At the r2SCAN level, Ba2Pt4AgGa3 in P-4m2, #115 shows a n(Ba 5p) per atom summed over filled states of 5.9, a barium 5p band centre (filled states only, Fermi level at zero) of -13.29 eV, a n(Pt 5d) per atom summed over filled states of 9.2, a platinum 5d band centre (filled states only, Fermi level at zero) of -3.12 eV, a n(Ag 4d) per atom summed over filled states of 9.8 and a silver 4d band centre (filled states only, Fermi level at zero) of -4.76 eV.
According to r2SCAN+rVV10 with dielectric-dependent hybrid r2SCAN band edges, the aluminum arsenide (110)/germanium(110) interface has a valence band step from the substrate to the film of -1.36 eV. Experimentally, the interface of Ge with AlAs has a valence band offset of 0.95 eV (Ge's edge is the higher).
According to r2SCAN + SOC, LiAc2NbO6 in P21/c has a hole-band spin splitting of 0.00 meV, a spin-splitting parameter α of the valence band of 0.00 eV Å, a conduction band spin-splitting energy of 0.00 meV and a CB spin-splitting coefficient α of 0.00 eV Å.
According to SG4, Zr3ZnIn2 in P4/mmm, #123 has an elastic modulus C33 of 151.1 GPa, an elastic modulus C44 of 81.91 GPa, a polycrystalline Poisson's ratio ν (Hill average) of 0.289, a polycrystalline longitudinal sound velocity of 4.745 km s⁻¹, an aggregate shear-wave velocity VS of 2.585 km s⁻¹ and a θD from elastic constants of 315.5 K.
According to r2SCAN, Sr5MnN5 in C2/m, #12 has a maximum spin moment within an atomic sphere of 0.80 μB.
According to r2SCAN, NaCa2LaS4 in P2/m, #10 has a principal EFG component Vzz at the Na site of -0.051 ×10²¹ V/m², a Na-site field-gradient asymmetry parameter of 0.26, a Na quadrupolar coupling constant CQ (absolute value) of 0.129 MHz, a highest pure quadrupole resonance frequency of sodium of 0.065 MHz, a principal EFG component Vzz at the La site of -6.63 ×10²¹ V/m² and a La-site field-gradient asymmetry parameter of 0.06.
According to HSE06, amorphous Al–Si–Sr–O–N (21.2 at.% Al, 14 at.% Si, 4.8 at.% Sr, 51 at.% O and 9 at.% N) (remark: a learned potential made the glass) has a theoretical energy gap including band tails of 4.420 eV.
According to r2SCAN+rVV10, YAuTe2 in Ima2, #46 has a conduction-band density-of-states effective mass of 0.79 m0, an effective density of states in the conduction band at room temperature of 1.8e+19 cm^-3, an energy separation between the two lowest conduction bands of 0.07 eV, an effective mass of holes of 0.37 m0, a m*_DOS,h of 2.4 m0 and an effective DOS Nv (T = 300 K) of 9.5e+19 cm^-3.
According to r2SCAN, Hf2ZnAl5 in Pbam has an ε2 at 0.5 eV excluding the intraband (Drude) term of 63, an ε2 at 0.75 eV excluding the intraband (Drude) term of 42, an ε2 at 1 eV excluding the intraband (Drude) term of 28, an ε2 at 1.25 eV excluding the intraband (Drude) term of 18, an ε2 at 1.5 eV excluding the intraband (Drude) term of 13 and an ε2 at 2 eV excluding the intraband (Drude) term of 15.
At the r2SCAN level, ordered RuSb0.5As1.5 in Pm, #6 shows a minimum Ru–As interatomic distance of 2.44 Å and a minimum Ru–Sb interatomic distance of 2.59 Å.
At the HSE06 level, ZnCoGeO4 in Cmcm, #63 shows a theoretical lowest direct bandgap of 2.84 eV.
At the r2SCAN level, YbRh2Ge2 in I4/mmm shows a Fermi-level density of states g(EF) in the presence of SOC of 1.03 per eV per atom.
At the r2SCAN+U level, Mn4SiO7 in P63 (at 300 K) shows a lattice thermal conductivity (kL) of 4.3 W/(m·K), a lattice thermal conductivity κ_pure of isotopically pure material of 4.3 W/(m·K), a κph with boundary scattering for 100 nm grains of 3.2 W/(m·K), a phonon thermal diffusivity of 1.6 mm²/s, a heat capacity at constant volume (Cv) of 2.73 MJ/(m³ K) and a heat-capacity-weighted relative anharmonic linewidth (% of phonon frequency) of 2.6.
At the PET-MAD-S 1.6 (machine-learned potential) level, Ba2AuIn3 in Cm, #8 shows a ΔHf of -0.68 eV atom⁻¹.
According to r2SCAN, MoP in P-6m2 (-3% biaxial strain in the (11-20) plane) has a theoretical VBM–CBM gap of 0.00 eV. Experimentally, unstrained MoP (P-6m2) has a band gap of 0 eV (a metal, no gap).
According to r2SCAN, Li2PbRh2O6 in C2/m, #12 has a ΔHf of -1.30 eV atom⁻¹.
At the r2SCAN level, a TbPt4In(1 1 1) slab in F-43m, #216 (terminated by a half-occupied layer of In, with Pt beneath and, on the other side, terminated by a half-occupied layer of In, with 3 Pt beneath) shows a mean E_surf of 1.40 J m-2 and an average tensile surface stress (τ11 + τ22)/2 of 1.8 N/m.
At the r2SCAN level, TaMo3 in Immm, #71 shows a lattice parameter a of 3.187 Å, a lattice constant b of 4.497 Å, a c-axis lattice parameter of 18.02 Å, a ρ of 12.06 g cm⁻³ and a ⟨dNN⟩ of 2.736 Å.
According to r2SCAN, SrTiO3 (STO) in P21/m, #11 (at 300 K) has a phonon frequency below which 50% of the heat is carried of 59 cm-1 and a phonon frequency below which 90% of the heat is carried of 315 cm-1.
According to HSE06, the Mg_C–Mg_C complex in cubic diamond (carbon) has a net spin magnetic moment ms at defect charge -2 of 0 μB.
At the vdW-DF-cx level, P_N (site 1 of 2) in CaSiN2 (calcium silicon nitride) in Pna21, #33 (1 in 16) (remark: doubtful: it includes the strain energy of another functional's geometry) shows a substitutional energy of 2.55 eV.
According to MACE-MPA-0 (machine-learned potential), In4Al2P3Sb3 in P3m1, #156 (+1.6% uniaxial strain along [11-20], other dimensions held) has a min. optical phonon freq. at Γ (imag. as negative) of 26.42 cm-1.
According to r2SCAN+rVV10 with HSE06 band edges, Va_O in Bi5Nb3O15 in Pnc2, #30 (site 4c at 0.48 0.25 0.36) (remark: further charges may be stable; The perfect crystal gains by a distortion that a defect or a carrier set off in another calculation, so it is probably unstable at 0 K, and these numbers are for the undistorted form) has a (2+/1+) level relative to the valence band maximum of 2.54 eV and a (2+/1+) level's depth below the conduction band minimum of 0.01 eV.
According to HSE06+D3, HfGe2N4 in R-3m, #166 has a theoretical lowest direct bandgap of 2.66 eV, a ρ of 7.82 g cm⁻³ and an E_hull (compound itself excluded from the hull) of 74 meV/atom.